{"compound": "Au3BiBr2O2", "space_group": "No. 12", "method": "DFT-HSE06", "calculated energy band gap [eV]": 1.8}
{"compound": "Be3O4Sr", "space_group": "No. 190", "method": "DD-r²SCANH with spin-orbit coupling", "calculated energy band gap [eV]": 7.4}
{"compound": "Tl3Mn4F13", "space_group": "I4/mmm", "method": "DFT-HSE06", "calculated energy band gap [eV]": 0.1}
{"compound": "Hg2Lu5N5", "space_group": "No. 139", "method": "r²SCAN+rVV10", "calculated energy band gap [eV]": 0.0}
{"compound": "Cl9PSe", "space_group": "No. 46", "method": "r²SCAN+D4", "calculated energy band gap [eV]": 2.5}
{"compound": "O4Ra2Ti", "space_group": "No. 63", "method": "DD-r²SCANH with spin-orbit coupling", "calculated energy band gap [eV]": 4.6}
{"compound": "ReS2Se6W3", "space_group": "No. 156", "method": "r²SCAN+rVV10", "calculated energy band gap [eV]": 0.0}
{"compound": "HgMg2SeTe2", "space_group": "No. 156", "system": "(0001) in-plane biaxial strain of -1.2%", "method": "PW91", "calculated energy band gap [eV]": 0.4}
{"compound": "CTiW", "space_group": "No. 160", "method": "DFT-PBE", "calculated energy band gap [eV]": 0.0}
{"compound": "Ag2HgI4", "space_group": "P-42m", "method": "DFT-HSE06", "calculated energy band gap [eV]": 2.0, "expt.": "Ag2HgI4 (I-4): band gap = 2.45 eV (nanostructure, diffuse reflectance)"}
{"compound": "Na2Te", "space_group": "Fm-3m", "method": "PBE0@PBE", "calculated energy band gap [eV]": 3.5}
{"compound": "CrCu2O4V", "space_group": "No. 10", "method": "r²SCAN+U", "calculated energy band gap [eV]": 1.0}
{"compound": "ScGaP2S6", "space_group": "R3", "method": "r²SCAN+rVV10", "calculated energy band gap [eV]": 2.0}
{"compound": "AuBiIn", "space_group": "No. 129", "system": "cell parameters taken from AuInSb", "method": "rSCAN", "calculated energy band gap [eV]": 0.0}
{"compound": "indium monotelluride", "space_group": "No. 194", "system": "two-dimensional structure, 2 layers thick", "method": "PBE+D3(BJ)", "calculated energy band gap [eV]": 1.0, "expt.": "InTe (P63/mmc): band gap = 2.1 eV (film, 1 layer, scanning tunnelling spectroscopy)"}
{"compound": "BeGeN2", "space_group": "Pmc21", "method": "DFT-HSE06", "calculated energy band gap [eV]": 4.8, "expt.": "band gap = 4.9 eV (powder, diffuse reflectance)"}
{"compound": "Co2IrTa", "space_group": "No. 123", "method": "DFT-r2SCAN", "calculated energy band gap [eV]": 0.0}
{"compound": "CuCdAsSe4", "space_group": "I-4", "method": "DFT-HSE06", "calculated energy band gap [eV]": 1.2}
{"compound": "AlCuSe4Si", "space_group": "No. 23", "method": "HSE06+D3", "calculated energy band gap [eV]": 2.1}
{"compound": "MoS4Sn", "space_group": "No. 187", "system": "under 0.5 GPa pressure", "method": "HSE06@PBE", "calculated energy band gap [eV]": 0.4}
{"compound": "BrClCs2F8", "space_group": "No. 71", "method": "DFT-HSE06", "calculated energy band gap [eV]": 5.2}
{"compound": "Ba3S5Ti", "space_group": "No. 140", "method": "DFT-HSE06", "calculated energy band gap [eV]": 2.2}
{"compound": "B3I2Li2N3", "space_group": "No. 150", "method": "DD-RSH-CAM with spin-orbit coupling", "calculated energy band gap [eV]": 6.4}
{"compound": "B2C2Yb", "space_group": "No. 60", "method": "DFT-r2SCAN", "calculated energy band gap [eV]": 0.0}
{"compound": "barium magnesium tantalate", "space_group": "No. 164", "method": "DFT-HSE06", "calculated energy band gap [eV]": 4.9}
{"compound": "carbon", "space_group": "No. 166", "system": "(0001) in-plane biaxial strain of +2.4%", "method": "DFT (LDA)", "calculated energy band gap [eV]": 0.0, "expt.": "unstrained C (phase not stated): band gap = 5.47 eV (indirect)"}
{"compound": "Pb2SSe", "space_group": "No. 166", "method": "DFT (LDA)", "calculated energy band gap [eV]": 0.3, "expt.": "PbS0.5Se0.5 (alloy, Fm-3m): band gap = 0.33 eV (300 K)"}
{"compound": "fcc Ir", "space_group": "Fm-3m", "system": "+3% biaxial strain in the (001) plane", "method": "WC", "calculated energy band gap [eV]": 0.0, "expt.": "unstrained Ir (Fm-3m): band gap = 0 eV (a metal, no gap)"}
{"compound": "Sr3BrCl5", "space_group": "P3m1", "method": "DFT-HSE06", "calculated energy band gap [eV]": 6.3}
{"compound": "CdZn3O4", "space_group": "P-43m", "method": "DFT-PBEsol", "calculated energy band gap [eV]": 0.2, "expt.": "CdZn3O4 (alloy, P63mc): band gap = 2.46 eV (film, near-band-edge luminescence)"}
{"compound": "GaGePt", "space_group": "No. 129", "method": "DFT-r2SCAN", "calculated energy band gap [eV]": 0.0}
{"compound": "PPtSr", "space_group": "No. 198", "method": "DFT-r2SCAN", "calculated energy band gap [eV]": 0.0}